First-principles data

crystal	space group	system	functional	result	measured
Mg3Rh3CuZn2	P-62m	-	DFT (r2SCAN)	real part ε1 of the complex permittivity for 633 nm light -3.9; dielectric loss factor ε″ at 633 nm wavelength 13	-
digold trioxide (Au2O3)	Fdd2	-	DFT (r2SCAN)	largest electro-optic tensor element rij 1.09 pm/V; maximum n³r 22.8 pm/V; maximum electro-optic figure of merit n³r/ε (ε along the field) 3.72 pm/V	-
Y2Ge2O7	C2/m	-	DFT (r2SCAN)	bulk modulus K 132 GPa	-
WNi2Cu	P4/mmm	-	DFT (r2SCAN)	Bader partial charge averaged over W sites 0.53 e; Bader partial charge averaged over Ni sites -0.26 e; Bader partial charge averaged over Cu sites -0.01 e	-
rutile stannic oxide	-	-	DFT (r2SCAN)	second-order elastic constant C11 254 GPa; second-order elastic constant C12 174 GPa; second-order elastic constant C13 152 GPa; second-order elastic constant C33 438 GPa; second-order elastic constant C44 99.6 GPa; second-order elastic constant C66 205 GPa	C11 261.7 GPa (single crystal), C12 177.2 GPa (cassiterite (rutile structure), 298 K), C13 155.5 GPa (cassiterite (rutile structure), 298 K), C33 449.6 GPa (cassiterite (rutile structure), 298 K), C44 103.7 GPa (single crystal), C66 207.4 GPa (cassiterite (rutile structure), 298 K)
WNbSeTe3	P3m1	+1.5% shear strain between [1-100] and [11-20]	DFT-LDA	DOS near EF (about ±0.4 eV) 0.494 states/eV per atom	-
In4GaN2Sb3	R3m	-	PET-OMat-S (machine-learned potential)	formation energy 0.21 eV atom⁻¹	-
Co(SO4)F	P-1	-	r2SCAN+U	electron effective mass mn* (density of states) 5.4 m₀; CB effective density of states at 300 K 3.1e+20 cm^-3; energy of the next same-spin conduction band above the lowest conduction band 0.07 eV; hole effective mass 4.4 m₀; hole DOS effective mass 3.8 m₀; effective density of states in the valence band at 300 K 1.9e+20 cm^-3	-
CuCdAlS3	C2221	-	hybrid DFT (HSE06)	theoretical E_gap 2.42 eV	-
rhombohedral Y2C (0001) deposited on cubic TaC (100)	-	-	r2SCAN+rVV10	work of separation per unit area 2.66 J/m²; closest atomic contact across the interface 2.54 Å; ΔΦ (Y2C relative to TaC) 0.374 eV	-
K2Li2PaS4	C2/m	-	DFT (r2SCAN)	net magnetic moment μ 0.00 μB per atom	-
BaSc2Bi2O	P4/mmm	-	r2SCAN+rVV10	density of states at the Fermi level 0.15 per eV per atom	-